r2SCAN meta-GGA run on BaHo2PtO5 (Pnma, no. 62) finished: cell volume per atom = 14 Å^3/atom
r2SCAN meta-GGA run on Sr2Zn7F18 (P-1, no. 2) finished: electric field gradient (EFG) Vzz at strontium nuclei = 2.58 ×10²¹ V/m², EFG asymmetry (Sr) = 0.48, magnitude of CQ(Sr) = 19.0 MHz, highest Sr NQR frequency = 3.11 MHz
r2SCAN+rVV10 run on CsCu2I3 (Cmcm, no. 63) finished: hull distance = 6 meV per atom, cohesive energy (E_coh) = 2.96 eV per atom, ρ_calc = 5.23 g/cc, formation energy per atom including spin-orbit coupling = -0.712 eV per atom; vs measured: density 5.01 g/cm³ (single crystal)
r2SCAN+rVV10 shifted to the HSE06 gap run on C6H10O6 (C2, no. 5) finished: direct optical absorption onset E_onset at 1 μm⁻¹ = 6.08 eV, computed absorption onset relative to the band gap = 0.01 eV, direct optical absorption onset E_onset at 10 μm⁻¹ = 7.76 eV, optical absorption coefficient for vertical transitions at a wavelength of 589 nm = 0.00 per μm, theoretical maximum power conversion efficiency of a 0.5 μm thick solar cell from direct absorption = 0.0 %
r2SCAN + spin-orbit coupling run on CdAlSbSe (R3m), holes (remark: The undoped crystal's own electrons and holes change the coefficient by 10 μV/K or more up to 10¹⁸ per cm³ at 900 K, and the second set's often at heavier doping and lower temperature too. Those values hang on the gap, and on giving electrons and holes the same relaxation time. r2SCAN usually makes a gap too narrow. HSE06 gives these bands a gap of 1.06 eV) finished: Seebeck coefficient S at T = 600 K and doping concentration 1e+18 cm⁻³ = 480 μV K⁻¹, Seebeck coefficient S at T = 600 K and doping concentration 1e+19 cm⁻³ = 288 μV K⁻¹, Seebeck coefficient S at T = 600 K and doping concentration 1e+20 cm⁻³ = 135 μV K⁻¹, Seebeck coefficient S at T = 600 K and doping concentration 1e+21 cm⁻³ = 55 μV K⁻¹
r2SCAN meta-GGA run on Mg8RhGa2 (C2/m, no. 12) finished: reflectance at 450 nm = 70 %, reflectance at 550 nm = 69 %, reflectance at 633 nm = 68 %, reflectance at 650 nm = 69 %
WC run on Sr2As5P (Cm) (remark: doubtful: it includes the strain energy of another functional's geometry) finished: enthalpy of mixing ΔH_mix from the C2/m end members SrP3 and SrAs3 = 8.804 meV per atom
HSE06 hybrid DFT run on Na2SiN2 (Pbcn, no. 60) finished: computed band-gap energy = 3.5 eV
DFT (PBEsol) run on Cu2GeS2Te (Imm2, no. 44) finished: cell volume per atom = 20 Å^3/atom
r2SCAN meta-GGA run on FeRh6Ir (Fm-3m) finished: free-carrier plasma frequency = 6.35 eV, root mean square (RMS) electron velocity on the Fermi surface = 4.73 ×10⁵ m/s, bulk resistivity × electron mean free path = 6.38 ×10⁻¹⁶ Ω m²
r2SCAN with HSE06 band edges run on Ag10Si4O13 (P-1, no. 2), Al substituting for Si (Al_Si), site 2i at 0.22 0.58 0.75 (remark: further charges may be stable) finished: E(1−/0) - E_VBM = 0.69 eV, E_CBM - E(1−/0) = 0.94 eV
r2SCAN meta-GGA run on (001) Y2Mn2Si2C surface (C2/m, no. 12), top layer Si, then Y finished: scalar surface stress ½ Tr f (positive if tensile) = 1.9 N/m
r2SCAN+rVV10 run on Tl2Pb3PaSe6 (C2/m, no. 12) finished: average Tl Bader charge = 0.52 e, average Pb Bader charge = 0.96 e, average Pa Bader charge = 2.06 e, average Se Bader charge = -1.00 e
PET-OMat-S (machine-learned potential) run on In2AlAsSb2 (I-4m2, no. 119), +3% biaxial strain in the (001) plane finished: energy relative to the unstrained structure = 10.97 meV per atom, mean in-plane normal stress in the tension-positive convention = 1.783 GPa
DFT (PBEsol) run on delta-CsPbI3 (Pnma, no. 62) finished: heat of formation = -1.2 eV per atom; vs measured: formation enthalpy -538.9 kJ/mol (solution calorimetry in DMSO)
r2SCAN meta-GGA run on La5Y7 (C2/m, no. 12) finished: number of electrons per f.u. not assigned to any atom = 0.35
r2SCAN+rVV10 run on C24H26N2O14Zn2 (P-1) finished: stiffness matrix element C24 = 7.5 GPa, stiffness matrix element C25 = -4.2 GPa, stiffness matrix element C26 = -3.0 GPa, stiffness matrix element C34 = 6.8 GPa, stiffness matrix element C35 = -20.5 GPa, stiffness matrix element C36 = -5.7 GPa
r2SCAN+rVV10 run on C2H8CdCl3N (P21/c, no. 14) finished: Pugh's ductility index (B/G) = 2.79, longitudinal sound velocity = 3.24 km s⁻¹, shear wave velocity = 1.59 km s⁻¹, mean sound velocity vm = 1.79 km s⁻¹, θD = 232 K, minimum lattice thermal conductivity κ_min = 0.68 W/(m·K)
r2SCAN+rVV10 run on Ni3AgCu2Al2 (Pmmm) finished: average DOS within approximately ±0.2 eV of the Fermi level = 0.337 states/eV per atom
Meep, on r2SCAN run on ZrCoAs (F-43m, no. 216), gap: own, wavelength: 365, period: 100, width: 30, height: 150 finished: wire-grid polarizer extinction ratio at 365 nm = 48.6 dB, transmission of the wire grid at 365 nm = 58 %
r2SCAN meta-GGA run on ScZr3In (Cmcm, no. 63) finished: computed band-gap energy = 0.0 eV
HSE06 hybrid DFT run on NaGdTe4 (P4/nbm, no. 125) finished: computed band-gap energy = 0.7 eV
r2SCAN meta-GGA run on ScTiN2 (P4/mmm, no. 123) finished: electric field gradient (EFG) Vzz at scandium nuclei = 0.04 ×10²¹ V/m², EFG asymmetry (Sc) = 0.00, magnitude of CQ(Sc) = 0.233 MHz, highest Sc NQR frequency = 0.050 MHz, electric field gradient (EFG) Vzz at titanium nuclei = -0.62 ×10²¹ V/m², EFG asymmetry (Ti) = 0.00
r2SCAN+U run on PuBrCl2 (Cc, no. 9) finished: hull distance = 52 meV per atom, ρ_calc = 4.72 g/cc